Computed values

HSE predicts that Mg2TaPt3Sb3 (Cc, monoclinic) has a theoretical smallest valence-to-conduction band separation at the same k-point of 0.44 eV, a theoretical band gap including spin-orbit coupling of 0.34 eV and a theoretical minimum direct band gap with spin-orbit coupling of 0.34 eV. r²SCAN gives Fr2PbF6 (P-3m1) a theoretical smallest valence-to-conduction band separation at the same k-point of 4.42 eV, a theoretical band gap including spin-orbit coupling of 4.11 eV and a theoretical minimum direct band gap with spin-orbit coupling of 4.11 eV. HSE gives Cs2Ni2RhSe4 (C2/m, monoclinic) a theoretical smallest valence-to-conduction band separation at the same k-point of 1.44 eV, a crystallographic density D_x of 5.05 g/cm³ and a signed distance to the hull of all other phases (positive above) of -6 meV atom⁻¹. HSE gives SrTiTeO6 (P-31c, trigonal) a theoretical smallest valence-to-conduction band separation at the same k-point of 4.51 eV, a theoretical band gap including spin-orbit coupling of 4.39 eV and a theoretical minimum direct band gap with spin-orbit coupling of 4.50 eV. HSE gives K2Na3InO4 (Pnnm, orthorhombic) a theoretical smallest valence-to-conduction band separation at the same k-point of 3.51 eV and a theoretical band gap including spin-orbit coupling of 3.51 eV. HSE gives BiHfSbO6 (P-31c, trigonal) a theoretical smallest valence-to-conduction band separation at the same k-point of 3.49 eV, a theoretical band gap including spin-orbit coupling of 3.13 eV and a theoretical minimum direct band gap with spin-orbit coupling of 3.13 eV. HSE predicts that Rb8Au2O3 (C2/m) has a theoretical smallest valence-to-conduction band separation at the same k-point of 1.83 eV, a theoretical band gap including spin-orbit coupling of 1.76 eV and a theoretical minimum direct band gap with spin-orbit coupling of 1.80 eV. HSE predicts that Rb2UCl4F2 (C2/m) has a theoretical smallest valence-to-conduction band separation at the same k-point of 3.60 eV. In the lab, Ca3GeO (Imma) shows an optical gap of 0.8 eV (from a Tauc plot for a direct gap, at room temperature, by diffuse reflectance, on a pressed powder). GW (G0W0 from r2SCAN) gives Ca3GeO (Pnma) a theoretical smallest valence-to-conduction band separation at the same k-point of 0.97 eV, a quasi-particle pole strength at the valence band top of 0.72, a QP renormalization factor Z_CBM of 0.72, a theoretical band gap including spin-orbit coupling of 0.93 eV and a theoretical minimum direct band gap with spin-orbit coupling of 0.93 eV. When CaAl2S4 (Fddd) is measured, the band gap is 4.83 eV (single crystal, 13 K, optical absorption) and the optical gap is 4.83 eV (at 13 K, by optical absorption, on a single crystal). HSE predicts that CaAl2S4 (Cccm) has a theoretical smallest valence-to-conduction band separation at the same k-point of 4.88 eV and a theoretical band gap including spin-orbit coupling of 4.84 eV. r²SCAN gives LuAu2CrS4 (C2/c, monoclinic) a theoretical smallest valence-to-conduction band separation at the same k-point of 1.42 eV. HSE gives cubic K2NaYF6 a theoretical smallest valence-to-conduction band separation at the same k-point of 8.58 eV and a theoretical band gap including spin-orbit coupling of 8.57 eV.